Calculated properties

GGA-PBEsol predicts that HgF2 (Fm-3m) (-2.4% uniaxial strain along [111]) has a volume of 14 Å³ per atom. In the lab, unstrained HgF2 (Fm-3m) shows a volume of 14.17 Å³/atom (diffraction). r²SCAN gives Mn2Ge (manganese germanide) (P63/mmc) a volume of 14 Å³ per atom. r²SCAN+U predicts that CoTcCl6 (cobalt technetium chloride) (P4/n) has a volume of 30 Å³ per atom. r²SCAN+U gives Cs2FeO3 (cesium iron oxide) (C2/c) a volume of 19 Å³ per atom. GFN1-xTB (tight binding) gives rock-salt PbTe (Fm-3m) (+0.75% biaxial strain in the (001) plane) a volume of 31 Å³ per atom. As measured, unstrained PbTe (Fm-3m) has a volume of 33.73 Å³/atom (diffraction). GGA-PBEsol gives VNbCS (R3m) a volume of 12 Å³ per atom. GGA-PBE gives ScTlSeTe (R3m) a volume of 29 Å³ per atom. r²SCAN gives LiMoBeB3 (lithium molybdenum beryllium boride) (P3m1) a volume of 10 Å³ per atom. GGA-PBE gives Ba2LaSbO6 (C2/m) a volume of 17 Å³ per atom. r²SCAN+U predicts that MgNi2O5 (P-1) has a volume of 10 Å³ per atom. rev-vdW-DF2 predicts that ThOCl2 (P63/mmc) has a volume of 23 Å³ per atom. PBE0 predicts that Li2O2 (lithium peroxide) (P-6m2) has a volume of 8 Å³ per atom. In the lab, Li2O2 (P63/mmc) shows a volume of 8.47 Å³/atom (diffraction).